Simulation summary

ScPd2Be2 (space group I4/mmm) was studied in GGA-PBEsol, where its ΔH<sub>f</sub> equals -0.49 eV atom⁻¹.
Within r2SCAN+U+rVV10, VPbCs<sub>2</sub>Br<sub>6</sub> (space group Fm-3m, cubic) is found to have a ΔH<sub>f</sub> of -1.51 eV atom⁻¹.
Within r²SCAN, HgLiNaO<sub>2</sub> (space group P4/nmm, tetragonal) is found to have a ΔH<sub>f</sub> of -1.34 eV atom⁻¹.
Within r²SCAN, Ga<sub>2</sub>ErCa<sub>3</sub> (space group Pmc2<sub>1</sub>, orthorhombic) (non-spin-polarized) is found to have a ΔH<sub>f</sub> of -0.44 eV atom⁻¹.
SnZrO<sub>3</sub> (space group C2/m, monoclinic) was studied in GGA-PBE, where its ΔH<sub>f</sub> equals -2.48 eV atom⁻¹.
Within r²SCAN, CaGaAlS4 (space group I-4) is found to have a ΔH<sub>f</sub> of -1.44 eV atom⁻¹.
ZnMnF4 (space group P-4m2) was studied in r2SCAN+U, where its ΔH<sub>f</sub> equals -2.72 eV atom⁻¹.
Within AM05, half-Heusler lithium zinc arsenide is found to have a ΔH<sub>f</sub> of -0.47 eV atom⁻¹.
FeOCl·2H<sub>2</sub>O (space group Pmmn, orthorhombic) was studied in r2SCAN+U+rVV10, where its ΔH<sub>f</sub> equals -1.11 eV atom⁻¹.
Ti<sub>3</sub>ZrN<sub>4</sub> (space group P4/mmm, tetragonal) was studied in r²SCAN, where its ΔH<sub>f</sub> equals -1.89 eV atom⁻¹.
Within r2SCAN+rVV10, Bi<sub>2</sub>YLiK<sub>2</sub> (space group Ibam, orthorhombic) is found to have a ΔH<sub>f</sub> of -0.74 eV atom⁻¹.
Within r2SCAN+D4, BiTeF (space group P3m1, trigonal) is found to have a ΔH<sub>f</sub> of -1.23 eV atom⁻¹.
Within PET-OMat-S (machine-learned potential), BiAlGaSb (space group P3m1, trigonal) (superlattice, 1/1 stacking) is found to have a ΔH<sub>f</sub> of -0.01 eV atom⁻¹.
TaPdPt2 (space group P21/m) was studied in r²SCAN, where its ΔH<sub>f</sub> equals -0.73 eV atom⁻¹.
Within r2SCAN+D4, Al<sub>2</sub>Si<sub>3</sub>O<sub>8</sub>(OH)<sub>2</sub>·H<sub>2</sub>O (space group P1, triclinic) is found to have a ΔH<sub>f</sub> of -2.51 eV atom⁻¹.
Within r2SCAN+D4, Si3H3OBr7·H2O (space group P1) is found to have a ΔH<sub>f</sub> of -0.87 eV atom⁻¹.
Within GGA-PBE, Mn<sub>5</sub>Li<sub>2</sub>F<sub>12</sub> (space group C2/m, monoclinic) is found to have a ΔH<sub>f</sub> of -2.40 eV atom⁻¹.
Within r2SCAN+U, CrAlO<sub>2</sub> (space group R-3m, rhombohedral) is found to have a ΔH<sub>f</sub> of -2.45 eV atom⁻¹.
B33 PdZr was studied in GGA-PBEsol, where its ΔH<sub>f</sub> equals -0.67 eV atom⁻¹. Measurements on PdZr (Cm) find a formation enthalpy of -122.6 kJ/mol (high-temperature mixing calorimetry at 1400 K).
Within r²SCAN, MoB3 (space group R-3m) is found to have a ΔH<sub>f</sub> of -0.34 eV atom⁻¹.
BiAgLi<sub>2</sub>O<sub>4</sub> (space group P2/m, monoclinic) was studied in r²SCAN, where its ΔH<sub>f</sub> equals -1.26 eV atom⁻¹.
Pd4Sn (space group I4/m) was studied in r²SCAN, where its ΔH<sub>f</sub> equals -0.41 eV atom⁻¹.
MnTlSbO<sub>5</sub> (space group P1, triclinic) was studied in r2SCAN+U, where its ΔH<sub>f</sub> equals -1.33 eV atom⁻¹.
Within r²SCAN, Mn<sub>7</sub>Ti<sub>6</sub>H<sub>2</sub> (space group C2/m, monoclinic) is found to have a ΔH<sub>f</sub> of -0.17 eV atom⁻¹.